{"compound": "TiWC", "space_group": "P3m1", "method": "DFT-PBE", "volume [Å³/atom]": 12.6}
{"compound": "HfTiC", "space_group": "R3m", "method": "DFT (r2SCAN)", "volume [Å³/atom]": 14.7}
{"compound": "ScPb", "space_group": "I4₁/amd", "method": "DFT (r2SCAN)", "volume [Å³/atom]": 24.2}
{"compound": "Mg5TaO3N3", "space_group": "C2/m", "method": "r²SCAN+rVV10", "volume [Å³/atom]": 9.8}
{"compound": "Cd₂NbS₂", "space_group": "R3m", "method": "r²SCAN+rVV10", "volume [Å³/atom]": 20.1}
{"compound": "CsInBr₃", "space_group": "P2₁/c", "method": "r²SCAN+rVV10", "volume [Å³/atom]": 36.9}
{"compound": "Sr₃Pd₂Bi₂S", "space_group": "R-3m", "method": "DFT (r2SCAN)", "volume [Å³/atom]": 29.0}
{"compound": "MgCdSe2", "space_group": "P3m1", "method": "revTPSS", "volume [Å³/atom]": 27.8}
{"compound": "TlLuYCl₇", "space_group": "R3", "method": "hybrid DFT (HSE06)", "volume [Å³/atom]": 29.9}
{"compound": "zinc oxide", "system": "+0.8% equibiaxial strain in (0001)", "method": "DFT-PBEsol", "volume [Å³/atom]": 12.0, "measured": "unstrained ZnO (P63mc): volume 11.80 Å³/atom (diffraction)"}
{"compound": "ZrV₂N₃", "space_group": "P-3m1", "method": "DFT-PBEsol", "volume [Å³/atom]": 9.5}
{"compound": "TiTc2O6", "space_group": "P21/c", "method": "DFT (r2SCAN)", "volume [Å³/atom]": 10.8}